Computed values

- Ga₂Se₂Te (I4₁md), +1.5% equibiaxial strain in (001): r2SCAN+D3(BJ) theoretical smallest direct gap 2.189 eV
- Ba2SrCa (Imm2): LDA density of states within about 0.4 eV of the Fermi level 1.419 states/eV per atom
- HfZr₂Pd₄Sb₄ (Pm): r²SCAN formation energy -0.72 eV per atom
- RhCu4Zn (C2/m): r²SCAN unscreened plasma energy of free electrons 5.37 eV, least unscreened plasma energy over polarisations 4.85 eV, plasmonic quality −ε1/ε2 at 633 nm 0.27, sunlight absorbed by an opaque piece 36 %, daylight through a 10 nm film 19 %, width of hyperbolic range 0.00 eV
- Zr5Si3 on Si(111), with segregated Au: r2SCAN with HSE06 band edges (remark: this method failed its lab check) electron barrier 0.37 eV, hole barrier 0.75 eV
- CuFe₂InSe₄ (I-42m), (001)-oriented surface, top layer half a layer of Fe, then 2 Se, from the bulk band edges: HSE06 surface ionization energy 6.64 eV
- Y₄CoSe₃ (P2/c): r²SCAN electron mass (at 12° from [101]) 0.71 m_e, electron mass (at 10° from [10−1]) 0.90 m_e, electron mass (along b) 1.1 m_e
- Ca₂HfSe₄ (Pbam): HSE06 theoretical band gap 1.75 eV
- CaAsP2 (P-1): HSE06 theoretical least direct gap 0.44 eV, theoretical band gap with spin-orbit coupling 0.44 eV, density 3.46 g/cm³, energy above competing phases 11 meV/atom
- LuNi₂Si₂ (I4/mmm), +2% uniaxial deformation along [100], cell otherwise fixed: PET-OMat-S (machine-learned potential) energy relative to the unstrained cell 4.111 meV/atom, uniaxial stress, positive in tension 4.522 GPa
- YWO₄ (Cmmm): r2SCAN+U field gradient Vzz (Y) 1.75 ×10²¹ V/m², field gradient's asymmetry (Y) 0.21, field gradient Vzz (W) 27.5 ×10²¹ V/m², field gradient's asymmetry (W) 0.49
- glassy indium-silicon-arsenic-sulfur (10 at.% In, 13 at.% Si, 6 at.% As and 71 at.% S): r2SCAN+rVV10 (remark: a learned potential made the glass) density 2.648 g/cm³, Young's modulus 14.740 GPa, mean coordination 2.717, mean bond length 2.284 Å, formation energy -0.375 eV/atom
- CuCoCrF6 (P-31c): r2SCAN+U site moments (Cu) -0.06 μB, site moments (Co) 2.64 μB, site moments (Cr) 2.49 μB, site moments (F) 0.04 μB
- CaCu3Co4O12 (Im-3), neutral Co vacancy, Co-rich: r2SCAN+U unrelaxed formation energy 6.33 eV, change of net moment 0.2 μB
- RbTlIBr (P4/mmm): r2SCAN+rVV10 mean electron effective mass 0.41 electron masses
- YSc4AlN6 (Pmmm), In substituting for Sc (site 1 of 2), 1 in 8: r²SCAN lattice constant a 3.177 Å, lattice constant b 4.574 Å, lattice constant c 9.613 Å, mean distance from the doped site to its 6 nearest neighbours 2.373 Å, change in volume per atom 0.792 %
- ordered GeTe₀.₂₅Se₀.₇₅ (Pmn2₁): r2SCAN+rVV10 gap slope with pressure -90.5 meV/GPa, theoretical gap slope with log volume 3.14 eV, theoretical least direct gap slope with log volume 5.33 eV, hydrostatic bulk modulus 34.7 GPa [experimental value: GeTe0.25Se0.75 (alloy, P63mc): bulk modulus = 20 GPa (synchrotron powder XRD in a diamond anvil cell)]
- PdPtS₂ (Pmmm), p-type carriers: HSE06 + SOC Seebeck coefficient at 300 K (doping 1e+18 per cm³) 511 μV/K, Seebeck coefficient at 300 K (doping 1e+19 per cm³) 321 μV/K, Seebeck coefficient at 300 K (doping 1e+20 per cm³) 170 μV/K, Seebeck coefficient at 300 K (doping 1e+21 per cm³) 74 μV/K
- magnesium orthovanadate (R-3m): r²SCAN highest phonon frequency 950 cm-1, highest longitudinal phonon frequency at gamma 950 cm-1, mean phonon frequency 420 cm-1, Debye temperature of the mean phonon frequency 807 K, widest phonon gap 126 cm-1, zero point energy 78.2 meV/atom
- K₂Os(NO)(NO₂)₂Cl₃ (P2₁/m): r2SCAN + SOC valence spin splitting 0.00 meV, valence spin splitting coefficient α 0.00 eV Å, conduction spin splitting 0.00 meV, conduction spin splitting coefficient α 0.00 eV Å
- V₂O₄(SO₄) (Pnma): r2SCAN+rVV10 quadrupole coupling size (S) 13.5 MHz, highest NQR line (S) 6.87 MHz
- β-germanium diselenide: DD-r2SCANH with spin-orbit coupling theoretical band gap 2.80 eV [experimental value: band gap = 2.74 eV (at an unstated temperature)]
- YCuSe₂ (C2/m): r²SCAN mean on site force constant (Y) 118 N/m, mean on site force constant (Cu) 52 N/m, mean on site force constant (Se) 112 N/m
- La₂CuGe₂ (C2/m): r²SCAN shear modulus 44.3 GPa, Young's modulus 110 GPa, Poisson ratio 0.24, density 6.76 g/cm³, hydrostatic bulk modulus 69.8 GPa, universal anisotropy index 0.31
- indium titanate (Pnma), calculated at 300 K: r²SCAN lattice thermal conductivity 5.2 W/(m K), isotopically pure lattice thermal conductivity 5.2 W/(m K), lattice thermal conductivity in 100 nm grains 3.5 W/(m K), lattice thermal diffusivity 1.9 mm²/s, isochoric heat capacity 2.70 MJ/(m³ K), heat capacity weighted anharmonic linewidth percent of frequency 3.5
- Al₃BS₆ (Pc): HSE06 theoretical band gap 3.59 eV
- Ba₂CaSe₃ (P-3m1): SevenNet-0+D3(BJ) (machine-learned potential) shear modulus (Hill average) 20.05 GPa, Young's modulus (Hill average) 51.96 GPa, elastic constant C11 65.21 GPa, elastic constant C12 28.04 GPa, elastic constant C13 32.86 GPa, elastic constant C33 63.82 GPa
- Zr₄Fe (I4/m): r²SCAN mean Bader basin volume (Zr) 20.4 Å³, mean Bader basin volume (Fe) 21.0 Å³
- CaCuAgSi₂ (I-4m2): r²SCAN shear modulus 51.1 GPa, Young's modulus 129 GPa, Poisson ratio 0.27, density 5.05 g/cm³, hydrostatic bulk modulus 91.4 GPa, universal anisotropy index 0.16
- KAtCl4 (I4/mcm): r2SCAN+rVV10 energy above hull 0.0 meV/atom, density 3.43 g/cm³, formation energy with spin-orbit coupling -1.202 eV/atom
- TiGeO₄ (I4₁/a): PBEsol+DMFT largest lasting moment of a d shell in the paramagnet 0.036 μB, largest instantaneous moment of a d shell 1.154 μB
- Sr₈Pt₂Au (C2/m): r²SCAN (remark: metallic, and in good metals electrons carry most of the heat) bulk over shear modulus 2.09, longitudinal sound speed 2.83 km/s, transverse sound speed 1.53 km/s, mean sound speed 1.71 km/s, Debye temperature 147 K, minimum lattice thermal conductivity 0.28 W/(m K)